- Cu2In2Te3S [C2, no. 5]: r2SCAN+rVV10 and r2SCAN electron Fröhlich parameter αe 0.107, electron polaron binding energy 2.5 meV, polaron-renormalized electron effective mass 0.066 m_e, valence-band Fröhlich constant 0.346, hole polaron binding energy 8.0 meV, polaron mass for holes 0.62 m_e
- Heusler Rh2MnAl: r2SCAN slope of ln(magnetic moment) vs. ln(volume) 0.41, bulk modulus B 197 GPa
- fluorite CeO2: HSE06 modulus of elasticity in shear (isotropic) 82.7 GPa, polycrystalline elastic modulus E 219 GPa, isotropic Poisson ratio ν 0.325, stiffness matrix element C11 402 GPa, stiffness matrix element C12 111 GPa, stiffness matrix element C13 111 GPa [experiment: shear modulus = 82.7 GPa (cubic fluorite, ceramic, ultrasonic shear sound speed and XRD density), Young's modulus = 200 GPa (ceramic, 297 K), Poisson's ratio = 0.311 (cubic), C11 = 403 GPa (Brillouin scattering), C12 = 105 GPa (fluorite, single crystal, 298 K)]
- BaErAgSe3 [Cmcm], at 300 K: r2SCAN+rVV10 lattice heat conductivity 1.7 W m-1 K-1, lattice contribution to thermal conductivity in the isotopically pure limit 1.8 W m-1 K-1, lattice thermal conductivity at a grain size of 100 nm 1.3 W m-1 K-1, lattice thermal diffusivity αL 1.1 mm²/s, volumetric heat capacity at constant volume 1.53 MJ/(m³ K), heat-capacity-weighted anharmonic phonon linewidth as a percentage of frequency 2.2
- Bi6TiO8(PO4)2 [C2, no. 5]: HSE06 computed band gap 4.15 eV
- Fe5Co4Ge [R-3m, no. 166], double counting: fixed, bands: pbesol, kelvin: 600: PBEsol+DMFT at 600 K with a fixed double counting magnetic-ion character at the poorer band edge in DMFT, set to 0 if gapless or if a wide band determines the gap 0.00 %, DMFT lasting moment m averaged over the Fe sites 2.28 μB
- BiSb3O9 [P21/m], interstitial H, in equilibrium with the phases into which the crystal would decompose: r2SCAN with HSE06 band edges (remark: further charges may be stable) formation energy in the +1 charge state with the Fermi level at the valence band maximum -2.40 eV
- MgNi2Al9 [I4_1/amd, no. 141]: r2SCAN unscreened plasma energy of the conduction electrons 3.80 eV, minimum principal-axis bare plasma energy ħω_p,min 3.63 eV, first (lowest) plasmon energy 16.15 eV, localized surface plasmon resonance quality factor −ε1/ε2 at 633 nm 0.54, solar absorptance αs (opaque) 27 %, VLT (10 nm film) 13 %